When negative charge carriers (e⁻) in NaLiS in P4/nmm, No. 129 is calculated with r2SCAN+SOC, the Seebeck coefficient at 600 K and a carrier concentration of 1e+18 cm⁻³ is -446 μV K⁻¹, the Seebeck coefficient at 600 K and a carrier concentration of 1e+19 cm⁻³ is -252 μV K⁻¹ and the Seebeck coefficient at 600 K and a carrier concentration of 1e+20 cm⁻³ is -94 μV K⁻¹.

We ran DFT-r2SCAN on Sr2Ir3ZnGe4 in P-4m2 and found that its reflectivity at 450 nm is 48 %, its reflectivity at 550 nm is 50 %, its reflectivity at 633 nm is 60 % and its reflectivity at 650 nm is 63 %.

When MgMnV(PO4)2F2 in P1, No. 1 is calculated with r2SCAN+U, the maximum spin moment within an atomic sphere is 4.09 μ_B.

We ran DFT-PBEsol on BaLaPd2 in P4/mmm, No. 123 and found that its Debye temperature from elastic wave velocities is 173.0 K.

When Cr4Si4O13 in P-1, No. 2 is calculated with r2SCAN+U, the total magnetic moment per atom is 0.00 μB/atom.

We ran DFT-PBEsol on a germanium dopant on a bismuth site (GeBi) in Mg2Au3Bi in P4/mmm, No. 123 (1-in-4 replacement) and found that its DOS within ~0.4 eV of E_F is 0.376 states/eV per atom.

When Ag5BiSe6 in C2/m, No. 12 is calculated with DFT-r2SCAN, the Ag 4d PDOS at E_F (states/eV/Ag atom) is 0.21, the Bi 6s PDOS at E_F (states/eV/Bi atom) is 0.042, the Bi 6p PDOS at E_F (states/eV/Bi atom) is 0.18 and the Se 4p PDOS at E_F (states/eV/Se atom) is 0.61.

When the (110) surface plane of V8N in P42/mnm, No. 136 (outermost layer V, subsurface 2 V) is calculated with DFT-r2SCAN, the E_vac − E_F is 3.65 eV.

We ran DFT-PBEsol on SrCa2As2 in P-3m1 and found that its atomic volume is 29.6 Å³ per atom.

We ran DFT-r2SCAN on the (11-21) surface plane of NbWFe4 in P63mc, No. 186 and found that its E_surf is 2.88 J m-2.

When unstrained TiSi2 (Fddd) is measured, the volume is 14.14 Å³/atom (diffraction). When C49 TiSi2 in Cmcm (+4.5% uniaxial strain along [001]) is calculated with DFT-r2SCAN, the atomic volume is 14.5 Å³ per atom.

When amorphous 71.1SiO2-25.8BaO-3.1Al2O3 (mol%) is calculated with r2SCAN+rVV10 (remark: a learned potential made the glass), the harmonic c_V at 100 K is 0.228 J/(g K), the harmonic c_V at 150 K is 0.327 J/(g K), the harmonic c_V at 200 K is 0.407 J/(g K), the harmonic c_V at 250 K is 0.473 J/(g K), the harmonic c_V at room temperature is 0.528 J/(g K) and the harmonic c_V at 400 K is 0.611 J/(g K).